Computed values

Formula & Symmetry & System & Functional & Remark & Result & observed \\
\hline
intermetallic Zr4Rh3Ir & I4/mmm & - & DFT-r2SCAN & - & avg. Bader charge (Zr) 1.62 e; avg. Bader charge (Rh) -1.49 e; avg. Bader charge (Ir) -2.03 e & - \\
ilmenite-type cadmium metastannate & - & holes & r²SCAN + SOC & - & thermoelectric power at 300 K and a carrier density of 1e+18 cm⁻³ 816 μV/K; thermoelectric power at 300 K and a carrier density of 1e+19 cm⁻³ 618 μV/K; thermoelectric power at 300 K and a carrier density of 1e+20 cm⁻³ 420 μV/K; thermoelectric power at 300 K and a carrier density of 1e+21 cm⁻³ 224 μV/K & - \\
Ba3WO6 & P-1 & - & DFT-r2SCAN & - & mean on-site force constant Φ_ii of Ba 103 N/m; mean on-site force constant Φ_ii of W 555 N/m; mean on-site force constant Φ_ii of O 166 N/m & - \\
rubidium lithium molybdate (RbLiMoO4) & Cc & point defect H_i & r²SCAN with HSE06 band edges & - & charge-state transition level (1+/0) referenced to the VBM 4.12 eV; charge-state transition level (1+/0) under the CBM 2.01 eV; charge-state transition level (0/1-) referenced to the VBM 4.80 eV; charge-state transition level (0/1-) under the CBM 1.34 eV & - \\
lanthanum iron fluoride LaFeF6 & Fm-3m & (001) surface plane, 8.5 Å thin film & DFT-r2SCAN & - & conduction band minimum below the vacuum level 5.54 eV & - \\
Ta4Nb3 & R-3m & (0001) surface, ending in Nb over Ta, Ta, Nb and Ta & DFT-r2SCAN & - & E_surf 2.63 J m⁻² & - \\
intermetallic PdNi2Al3 & P4/mmm & (110) surface plane, 8.2 Å thin film & DFT-HSE06 & doubtful & electronic density of states near the Fermi level (within about 0.2 eV) 0.320 states/eV per atom & - \\
silicon (Si) & - & point defect Ga_Si & r²SCAN with HSE06 band edges & - & charge-state transition level (0/1-) referenced to the VBM 0.14 eV; charge-state transition level (0/1-) under the CBM 1.00 eV & Si (Fd-3m): defect level above the valence band = 0.071 eV (for Ga, acceptor, substitutional); Si (diamond, Fd-3m): defect level above the valence band = 0.074 eV (for Ga, acceptor) \\
SrRuTeO6 & P312 & - & r²SCAN and HSE06 & - & static k value 10.1 & - \\
C18H13FO2 & P2_1 & - & r²SCAN+rVV10 & - & H–O nearest-neighbor distance 0.98 Å; C–H nearest-neighbor distance 1.08 Å; C–O nearest-neighbor distance 1.23 Å; C–F nearest-neighbor distance 1.36 Å; C–C nearest-neighbor distance 1.37 Å & - \\
Ge14Te46Se40 glass & - & - & r²SCAN with HSE06's shift & a learned potential made the glass; this method failed a lab check: Tauc gap, between like materials & calculated Tauc band gap 0.800 eV & - \\
Sr2Pd3AgAl4 & P-4m2 & - & DFT-r2SCAN & - & product of resistivity and electron mean free path along the least favourable axis 22.8 ×10⁻¹⁶ Ω m² & - \\
intermetallic YNiGa3 & I-4m2 & - & DFT-r2SCAN & - & interband contribution to ε_2 at 0.5 eV 39; interband contribution to ε_2 at 0.75 eV 30; interband contribution to ε_2 at 1 eV 24; interband contribution to ε_2 at 1.25 eV 18; interband contribution to ε_2 at 1.5 eV 18; interband contribution to ε_2 at 2 eV 15 & - \\
intermetallic TiIrPdZn & I-4m2 & - & DFT-r2SCAN & - & interband contribution to ε_2 at 3 eV 21; interband contribution to ε_2 at 5 eV 8.6 & - \\
Np3Cs4Si4O17 & C2/m & 237Np Mössbauer spectrum & DFT-r2SCAN & - & mean IS (vs. NpAl2) -27 mm/s & - \\
Ca2PdGa12 & P4/mmm & - & DFT-r2SCAN & - & real part ε_1 of the complex permittivity for 633 nm light 1.4; imaginary dielectric function ε_2(633 nm) 31 & - \\
2H-WSe2 & P63/mmc & +3% shear strain between [11-20] and [0001] & rVV10 & without LO-TO splitting & highest-frequency Γ mode without LO–TO splitting 290 cm^-1 & unstrained WSe2 (P63/mmc): highest zone-centre phonon = 310 cm⁻¹ (resonant Raman scattering) \\
Pd9Si2Sb & P4/mmm & - & DFT-r2SCAN & - & interband contribution to ε_2 at 0.5 eV 30; interband contribution to ε_2 at 0.75 eV 24; interband contribution to ε_2 at 1 eV 26; interband contribution to ε_2 at 1.25 eV 41; interband contribution to ε_2 at 1.5 eV 52; interband contribution to ε_2 at 2 eV 35 & - \\
Zn2Cd2S3Se & Cmm2 & uniaxial [010] strain of +1.2% & WC & - & cell volume per atom 22.7 Å^3/atom & - \\
CeCr(BO3)2 & R-3 & at 600 K & r²SCAN+U & - & frequency ω at which the normalized cumulative κ_L of 100 nm grains reaches 50% 81 cm^-1; frequency ω at which the normalized cumulative κ_L of 100 nm grains reaches 90% 320 cm^-1 & - \\
intermetallic Ba2CaBi2 & Cmc2_1 & point defect v_Ca & r²SCAN+rVV10 with HSE06 band edges & - & charge-state transition level (1-/2-) referenced to the VBM 0.51 eV; charge-state transition level (1-/2-) under the CBM 0.85 eV & - \\
Y3PS2 & Immm & - & DFT-r2SCAN & - & minimum optical phonon frequency ω_min at the Γ point (imaginary modes negative) 117.9 cm^-1 & - \\
cesium cobalt rhodium chloride CsCo2RhCl8 & R-3 & - & r²SCAN+U+rVV10 & - & energy above the convex hull 65 meV per atom; density ρ 3.59 g cm⁻³ & - \\
ZrHfS3Te & Cm & under biaxial strain of -0.75% in the (100) plane & r²SCAN+D3(BJ) & - & minimum optical phonon frequency ω_min at the Γ point (imaginary modes negative) 65.94 cm^-1 & - \\
strontium iridium boride SrIr3B2 & P6/mmm & fixed BaIr3B2 cell & DFT-HSE06 & - & minimum optical phonon frequency ω_min at the Γ point (imaginary modes negative) 91.05 cm^-1 & - \\
magnesium beryllium sulfide Mg2BeS3 & Cc & - & PBEsol+D3(BJ) & - & heat of formation -1.35 eV per atom & - \\
bismuth magnesium oxide Bi2Mg4O9 & P-3c1 & - & DFT-HSE06 & - & calculated minimum direct band gap 2.85 eV & - \\
intermetallic NiCu2 & Pnma & - & DFT-r2SCAN & - & mean Ni Bader volume 11.2 Å³; mean Cu Bader volume 11.0 Å³ & - \\
ZnCaSrSbAs & Cmc2_1 & 600 K & r²SCAN+rVV10 & - & a-axis lattice thermal conductivity 1.7 W/m-K; κ_ph ∥ b 1.0 W/m-K; lattice thermal conductivity κ_l in the c direction 1.1 W/m-K & - \\
intermetallic V6WMo3 & P2_1/m & - & DFT-r2SCAN & - & m(W) -0.04 Bohr magnetons & - \\
Sc2Zr2Co3 & I213 & - & DFT-r2SCAN & - & V_zz at the Sc nucleus -1.03 ×10²¹ V/m²; asymmetry parameter η of the Sc EFG tensor 0.06; unsigned quadrupole coupling constant (QCC) of Sc 5.50 MHz; highest Sc NQR frequency 1.18 MHz; V_zz at the Zr nucleus 3.68 ×10²¹ V/m²; asymmetry parameter η of the Zr EFG tensor 0.13 & - \\
manganese bismuth selenide (Bi2MnSe4) & C2/m & - & r²SCAN+rVV10 & - & avg. Bader charge (Bi) 1.12 e; avg. Bader charge (Mn) 1.18 e; avg. Bader charge (Se) -0.86 e & - \\